Simulation summary

AgCu2PuCl8 in P-1 by r²SCAN+rVV10 -> magnetic moment 0.25 μB per atom
Ba2MgO2Cl2 in I4/mmm by r2SCAN -> r2SCAN gap without the coupling 3.81 eV
Mg4CdS5 in I-4m2, Li on Cd's site by DD-RSH-CAM -> transition level above valence band (+1/-1) 1.44 eV, transition level below conduction band (+1/-1) 3.29 eV
SrNiAl4 in Pmma by r2SCAN -> shear modulus 49.8 GPa, Young's modulus 116 GPa, Poisson ratio 0.17, density 3.69 g/cm³, hydrostatic bulk modulus 53.0 GPa, universal anisotropy index 1.1
Mg2AsN3 in Cmce by r2SCAN -> hole mass (harmonic mean over directions) 0.989 m_e
Cu2HgI3Cl in Cm by r²SCAN+rVV10 -> distance to the next valence band 0.01 eV
C16H15NO5 in P2_1 by r²SCAN+rVV10 shifted to the HSE06 gap -> refractive index at 589 nm (along b) 1.71, refractive index at 589 nm (at 29° from a) 1.76, refractive index at 589 nm (at 33° from c) 1.88
Fe2OBr2 in Fddd by r²SCAN+U -> formation energy -1.03 eV per atom
Sc11Fe4 in Fm-3m by r2SCAN -> magnetic moment 0.14 μB per atom
Cu(100) on top of ZnSnAs2(100) by r²SCAN+rVV10 -> shortest distance across 2.40 Å, interface dipole 0.404 eV
ordered CdSe0.4Te0.6 in R3m by PBEsol -> lowest optical phonon at the zone centre (negative if imaginary) 21.10 cm⁻¹
CuGa3As2Te2(114) slab in P-4m2, outermost layer CuGa3As2Te2, subsurface CuGa3As2Te2 by r²SCAN+rVV10 -> tensile surface stress averaged over directions 0.6 N/m
NiMnSb(110) on top of B2O3(10-11), coincidence cell 2 by r²SCAN+rVV10 -> shortest distance across 2.16 Å, interface dipole -0.0348 eV
NaPuBr4 in C2/m by r²SCAN+rVV10 -> exfoliation energy 9.9 meV/Å², exfoliation energy 52 meV/atom, layer ionisation energy 6.13 eV
ordered SrScAgTe0.5Se2.5 in Cm by PBEsol -> hole mass (harmonic mean over directions) 0.331 m_e, median energy of the optical transitions 3.715 eV, energy of mixing from SrScAgTe3 and SrScAgSe3 in the Cmcm structure 1.131 meV/atom
Pb2CdBr6 in P-31m by LDA (remark: without LO-TO splitting) -> highest zone-center phonon 153 cm⁻¹
Mn3Fe3SiBP in P-6 by r2SCAN -> shear modulus 108 GPa, Young's modulus 270 GPa
ordered BeTe0.75S0.25 in Pm by MACE-MPA-0+D3(BJ) (machine-learned potential) -> shear modulus (Hill average) 21.31 GPa, Young's modulus (Hill average) 53.06 GPa, highest zone-centre vibration of the computed cell 534.8 cm⁻¹, energy of mixing from BeTe and BeS in the R-3m structure 40.70 meV/atom, Poisson's ratio (Hill average) 0.245
zinc phosphorus triselenide (Zn2P2Se6) in R-3 by r²SCAN+rVV10 -> energy above hull 0.0 meV/atom, cohesive energy 3.05 eV/atom, density 4.86 g/cm³
NiPt3Al in Cmcm by r2SCAN -> sizes of spin moments (with spin-orbit coupling, Ni) 0.81 μB, sizes of spin moments (with spin-orbit coupling, Pt) 0.12 μB, net spin moment (with spin-orbit coupling) 1.07 μB per formula unit
Cs2Cd(SeO3)2 in R-3m, valence-band holes by r²SCAN + SOC (remark: The holes are so heavy that they may hop rather than move in bands, which the calculation assumes) -> highest power factor over relaxation time (300 K) 21 ×10¹⁰ W/(m K² s), highest power factor over relaxation time (600 K) 22 ×10¹⁰ W/(m K² s), highest power factor over relaxation time (900 K) 22 ×10¹⁰ W/(m K² s)
C2H5N5 in P3_1 by r²SCAN+rVV10 -> formation energy -0.03 eV per atom
P61 In2Se3(10-10) on Fm-3m AgBr(110) by r²SCAN+rVV10 with HSE06 band edges -> valence offset (film less substrate) 0.09 eV, conduction offset (film less substrate) 0.01 eV
La2TiRh3P4 in P-4m2 by r2SCAN -> mean Bader charge (La) 1.57 e, mean Bader charge (Ti) 1.39 e, mean Bader charge (Rh) -0.52 e, mean Bader charge (P) -0.75 e
rocksalt strontium selenide in Fm-3m, valence-band holes by HSE06 + SOC -> highest power factor over relaxation time (300 K) 6.2 ×10¹⁰ W/(m K² s), highest power factor over relaxation time (600 K) 17 ×10¹⁰ W/(m K² s), highest power factor over relaxation time (900 K) 35 ×10¹⁰ W/(m K² s)
Li4BiGaO6 in C2 by r2SCAN -> electrons per atom (filled shells, Bi 6s) 1.0, band centre from the valence band top (filled shells, Bi 6s) -8.22 eV, electrons per atom (filled shells, Bi 6p) 1.1, band centre from the valence band top (filled shells, Bi 6p) -3.64 eV, electrons per atom (filled shells, Ga 4s) 0.5, band centre from the valence band top (filled shells, Ga 4s) -4.87 eV
Zr3Sb in Pm-3m by LDA -> formation energy -0.47 eV per atom
silicon monotelluride (SiTe) in Cmc2_1, at 600 K by r²SCAN+rVV10 -> lattice thermal conductivity (a) 5.8 W/(m K), lattice thermal conductivity (b) 0.69 W/(m K), lattice thermal conductivity (c) 6.3 W/(m K)
Ra2GaHP4O14 in P-1 by r2SCAN -> electrons per atom (filled shells, P 3p) 1.1, band centre from the valence band top (filled shells, P 3p) -5.19 eV, electrons per atom (filled shells, O 2p) 5.1, band centre from the valence band top (filled shells, O 2p) -2.65 eV
chromium niobate (CrNbO4) in C2/m by r²SCAN+U -> shear modulus 72.9 GPa, Young's modulus 192 GPa, Poisson ratio 0.32, density 4.62 g/cm³, hydrostatic bulk modulus 178 GPa, universal anisotropy index 1.1; vs experiment: CrNbO4 (alloy, P42/mnm): bulk modulus = 180 GPa; CrNbO4 (alloy, P42/mnm): shear modulus = 100 GPa, Young's modulus = 253 GPa
TaMnRuAl in P4mm, 99Ru Mössbauer spectrum by r2SCAN -> isomer shift against Ru metal (Ru) -0.20 mm/s, quadrupole coupling (Ru) -0.48 mm/s, field gradient Vzz (Ru) -6.18 ×10²¹ V/m², field gradient's asymmetry (Ru) 0.05
SnSiC in I-4m2 by LAK -> density of states within about 0.4 eV of the Fermi level 0.274 states/eV per atom